{"compound": "Co4AlB", "space_group": "I422", "system": "spins 120° spiral", "method": "SOGGA", "DOS within ~0.4 eV of EF [states/eV per atom]": 1.434, "largest local spin magnetic moment μ_spin [μB]": 0.643, "E − E(parallel-spin start) [meV per Co atom]": 57.57}
{"compound": "Fm-3m BaF2(111) on P-3m1 BaMg2P2(0001)", "method": "r2SCAN+rVV10", "work of separation per unit area [J m⁻²]": 1.25, "closest atomic contact across the interface [angstrom]": 1.97, "interface dipole (ID) [eV]": -1.22}
{"compound": "tetragonal AgGaSe2(101)/chalcopyrite MgGeP2(101) stack, lattice match 2", "method": "HSE06", "remark": "this method missed its lab check", "conduction band discontinuity ΔEc (positive if higher in AgGaSe2) [eV]": -0.50}
{"compound": "CsAgMnTe2", "space_group": "Cmme", "method": "r2SCAN+rVV10", "VB1–VB2 splitting in the spin channel of the VBM [eV]": 0.00}
{"compound": "BaMg2AgAu", "space_group": "I4mm", "method": "r²SCAN", "elastic constant C11 [GPa]": 59.9, "elastic constant C12 [GPa]": 34.6, "elastic constant C13 [GPa]": 35.3, "elastic constant C33 [GPa]": 62.0, "elastic constant C44 [GPa]": 20.8, "elastic constant C66 [GPa]": 18.6}
{"compound": "Bi3Te4", "space_group": "R-3m", "method": "Ziman's formula (on r2SCAN's electron-phonon coupling, with PBEsol's spin-orbit correction)", "phonon-limited TCR at 300 K (r2SCAN, including any SOC correction) [% per K]": 0.338}
{"compound": "In2Bi3Sb", "space_group": "P-6m2", "system": "-1.5% uniaxial strain along [0001]", "method": "PET-MAD-S 1.6 (machine-learned potential)", "E(ε) − E(0) [meV atom⁻¹]": 1.071, "uniaxial stress σ (positive in tension) [GPa]": -0.740}
{"compound": "RhPdZn4", "space_group": "C2/m", "method": "r²SCAN", "interband imaginary permittivity ε″ at 0.5 eV": 40, "interband imaginary permittivity ε″ at 0.75 eV": 24, "interband imaginary permittivity ε″ at 1 eV": 22, "interband imaginary permittivity ε″ at 1.25 eV": 17, "interband imaginary permittivity ε″ at 1.5 eV": 14, "interband imaginary permittivity ε″ at 2 eV": 13}
{"compound": "Laves phase CsBi2", "space_group": "Fd-3m", "method": "r²SCAN", "longitudinal wave velocity vl [km s⁻¹]": 2.42, "shear-wave speed [km s⁻¹]": 1.20, "Debye temperature TD [K]": 118, "observed": "Debye temperature = 123 K (single crystal, calorimetric, low-temperature specific heat)"}
{"compound": "Ta2W2Se7Te", "space_group": "Pm", "system": "point defect Sc_Ta (next to 5 Se and 1 Te), 1 in 4", "method": "r2SCAN+rVV10", "a [angstrom]": 5.970, "b lattice parameter [angstrom]": 3.429, "lattice parameter c [angstrom]": 13.13, "average bond length at the dopant site (6 nearest neighbors) [angstrom]": 2.672, "lattice volume change on a per-atom basis [%]": 1.469}
{"compound": "Sr3MoS6", "space_group": "C2/m", "method": "HSE06", "calculated band-gap energy [eV]": 0.57}
{"compound": "Ag2Ga2GeO6", "space_group": "C2/m", "system": "at 9 GPa", "method": "HSE06", "volume [A^3/atom]": 11.6}
{"compound": "Sr3Ni4Cu2P6", "space_group": "Immm", "method": "r²SCAN", "colour parameter L*": 69, "a*": 1, "color parameter b*": 9, "chroma C*": 9}
{"compound": "Cs4MgCl6", "space_group": "R-3c", "method": "r2SCAN+rVV10", "calculated band-gap energy [eV]": 5.24}
{"compound": "CaIr2Si2", "space_group": "I4/mmm", "method": "r²SCAN", "electron–phonon coupling constant λ": 0.21, "share of the total EPC constant due to the three lowest-frequency phonon branches [%]": 27, "Tc [K]": 0.00, "anisotropic Tc [K]": 0.00, "electronic specific heat coefficient γ including electron-phonon enhancement [mJ/(K² mol of formula units)]": 3.6, "N(EF) for both spins [per eV per atom]": 0.25}
{"compound": "Cu2SiTe4", "space_group": "I-42m", "method": "r2SCAN+rVV10", "3d orbital population per Cu atom (occupied states)": 9.7, "occupied Cu 3d band center relative to the Fermi level [eV]": -2.75, "3p orbital population per Si atom (occupied states)": 2.5, "5s orbital population per Te atom (occupied states)": 1.8, "occupied Te 5s band center relative to the Fermi level [eV]": -11.28, "5p orbital population per Te atom (occupied states)": 4.4}
{"compound": "P-3m1 PdTe2(0001) on P63/mmc WSe2(0001)", "method": "r2SCAN+rVV10", "remark": "this method failed a lab check: work of separation", "work of separation per unit area [J m⁻²]": 0.31}
{"compound": "Mn2CoSn3", "space_group": "Cmmm", "method": "PBEsol", "current-weighted electron mean free path at 300 K [nm]": 14, "current polarization (j_maj − j_min)/(j_maj + j_min) [%]": 77}
{"compound": "Li2ThBr6", "space_group": "P-31m", "method": "MACE-MPA-0+D3(BJ) (machine-learned potential)", "remark": "without LO-TO splitting", "top zone-centre optical mode [1/cm]": 277}
{"compound": "Ti3SiCN", "space_group": "P-3m1", "method": "r²SCAN", "unscreened Drude plasma energy [eV]": 3.26, "minimum principal-axis bare plasma energy ħω_p,min [eV]": 2.59, "energy of the lowest plasmon mode [eV]": 16.99, "localised surface plasmon Q factor (−ε1/ε2) for 633 nm light": 0.18, "total solar absorptance of an opaque surface [%]": 41, "T_lum (film thickness 10 nm) [%]": 25}
{"compound": "Ta3Te2Se4", "space_group": "P3m1", "method": "r2SCAN+rVV10", "formation energy from the elements [eV atom⁻¹]": -0.73}
{"compound": "SiO2/Si(001):B_Si, interface site, graded model", "system": "0.42×10¹⁴ per cm²", "method": "r²SCAN", "remark": "a nearly equal site gives another shift; an idealized interface; this method failed its lab check", "interfacial segregation energy (Si bulk reference) [eV]": -0.11}
{"compound": "vysotskite (PdS)", "space_group": "P42/m", "system": "interstitial Li, in the growth that favours it most", "method": "r2SCAN with HSE06 band edges", "formation energy (EF = Eg/2) [eV]": 0.20}
{"compound": "Tl3Cu3Ta2S8", "space_group": "C2", "method": "r2SCAN+rVV10", "elastic constant C11 [GPa]": 33.9, "elastic constant C12 [GPa]": 12.0, "elastic constant C13 [GPa]": 14.3, "elastic constant C22 [GPa]": 93.9, "elastic constant C23 [GPa]": 19.2, "elastic constant C33 [GPa]": 35.9}